Simulation summary

CdSiAs2 (110)/ScVO4 (101) interface | r²SCAN+rVV10 | work of interfacial separation 0.55 J m⁻² | minimum interfacial distance 1.73 Å | interface dipole 1.05 eV
beta-Mg2SiO4, P incorporated on the Si sublattice | HSE06 | charge-state transition level (−1/+1) referenced to the VBM 4.90 eV | charge-state transition level (−1/+1) under the CBM 1.73 eV
Co4Rh (space group P21/m) | r2SCAN | average energy of a set of vacancies 1.61 eV
BaSrRhZn (space group R3m) | r²SCAN+rVV10 | average net Bader charge per Ba atom 0.91 e | average net Bader charge per Sr atom 0.85 e | average net Bader charge per Rh atom -1.45 e | average net Bader charge per Zn atom -0.31 e
LaBN2 (space group R-3c) | r²SCAN+rVV10 | shear modulus 56 GPa | Young's modulus 148 GPa
KAgBiF5 (space group C2/c) | r2SCAN | energy above hull (E_hull) 112 meV per atom | E_coh 3.57 eV per atom | ρ 5.03 g/cm^3 | ΔEf with SOC -2.199 eV per atom
a-Si0.81Mg0.19O0.417N0.929 | r²SCAN+rVV10 (remark: a learned potential made the glass) | mass density 2.93 g/cm^3
orthorhombic B19 TiNi | TM | mean atomic volume 13.2 Å³ per atom [expt.: TiNi (P21/m): volume 13.73 Å³/atom (diffraction)]
RbNaOsCl6 (space group C2) | r²SCAN+rVV10 | effective hole mass parallel to a 3.1 m_e
Na2Mn2O3 (space group P43212) | r²SCAN+U | net magnetization 0.00 Bohr magnetons per atom
CsMnP (space group P4/nmm) | r²SCAN+rVV10 and HSE06 | largest ωLO among the polar modes 318 cm⁻¹
MnHCO3 (space group P21/c) | r²SCAN+U+rVV10 | mean atomic volume 10.2 Å³ per atom [expt.: volume 10.39 Å³/atom (120 K, diffraction)]
Al5P2Sb3(100) slab (space group I-4m2), t_film = 4.2 Å | HSE06 | calculated smallest direct gap 1.843 eV
PdIn2 (space group Fddd) | r2SCAN | unscreened Drude ħω_p 5.31 eV | smallest eigenvalue of the unscreened plasma frequency tensor 4.88 eV | first (lowest) plasmon energy 12.29 eV | Q_LSP (−ε′/ε″) at 633 nm 0.59 | total solar absorptance of an opaque surface 29 % | visible light transmittance of a 10 nm film 22 %
Ti2Pd2Ag2InAl (space group P-4m2) | r2SCAN | mean atomic volume 16.4 Å³ per atom
Ba3Ni7B2 (space group R-3m) | r2SCAN | B-site Vzz -0.21 ×10²¹ V/m² | B quadrupolar asymmetry parameter ηQ 0.00 | magnitude of CQ(B) 0.204 MHz | highest pure quadrupole resonance frequency of boron 0.102 MHz